Measured properties

- YMnO3 (hexagonal ferroelectric, P63cm, 30 atoms per cell, 293 K, powder neutron diffraction): unit cell volume (experimental) 372.4 Å³
- Rh2VSn (Heusler L2_1, Fm-3m, 16 atoms per cell, quenched two-phase sample): unit cell volume (experimental) 237.4 Å³
- TaReSi (orthorhombic TiFeSi-type, Ima2, Z = 12, diffraction): unit cell volume (experimental) 537.1 Å³
- ZnFe2O4 (normal spinel, Fd-3m, Z = 8, 298 K): unit cell volume (experimental) 601.2 Å³
- C9H6BrO (P21, 68 atoms per cell, 120 K, diffraction): unit cell volume (experimental) 745.2 Å³
- NpCo2Si2 (ThCr2Si2 type, I4/mmm, 10 atoms per cell): unit cell volume (experimental) 146.3 Å³
- ErB4Rh4 (P42/nmc, Z = 2, diffraction): unit cell volume (experimental) 206.7 Å³
- ZnSnSb2 (chalcopyrite, I-42d, Z = 4, 298 K): unit cell volume (experimental) 493.7 Å³
- LuBO3 (calcite, R-3c, hexagonal axes, Z = 6, 298 K): unit cell volume (experimental) 338.4 Å³
- Ca5(AsO4)3F (svabite, P63/m, Z = 2): unit cell volume (experimental) 569.7 Å³
- K3CdB5O10 (P21/c, Z = 4, 296 K, diffraction): unit cell volume (experimental) 1045 Å³
- C7H7NO2 (P21, 34 atoms per cell, 293 K, diffraction): unit cell volume (experimental) 323.1 Å³
- ZrTe5 (orthorhombic Cmcm, Cmcm, 24 atoms per cell, earlier experimental structure determination): unit cell volume (experimental) 791.8 Å³
- HfPbO3 (Pbam, Z = 8, single crystal, 295 K, single-crystal X-ray diffraction): unit cell volume (experimental) 559.6 Å³
- RbCoF3 (cubic perovskite, Pm-3m, Z = 1, 298 K): unit cell volume (experimental) 71.01 Å³
- TaS2 (2H, P63/mmc, Z = 2): unit cell volume (experimental) 114.5 Å³
- SrOs4Sb12 (Im-3, Z = 2, powder, X-ray diffraction): unit cell volume (experimental) 812.5 Å³
- U2N2Te ((Na,Bi)2O2Cl type, I4/mmm, 10 atoms per cell): unit cell volume (experimental) 197.3 Å³
- CuBr (zinc blende, F-43m, 8 atoms per cell, 300 K, X-ray diffraction): unit cell volume (experimental) 184.2 Å³
- TiInCu2 (Fm-3m, Z = 4, diffraction): unit cell volume (experimental) 240.9 Å³
- Li3VF6 (C2/c, 120 atoms per cell, diffraction): unit cell volume (experimental) 1255 Å³
- Sc2Ni2Sn (P4/mbm, Z = 2, diffraction): unit cell volume (experimental) 170 Å³
- ThP (NaCl type, Fm-3m, 8 atoms per cell): unit cell volume (experimental) 196.9 Å³
- TmN (NaCl type, Fm-3m, Z = 4): unit cell volume (experimental) 111.2 Å³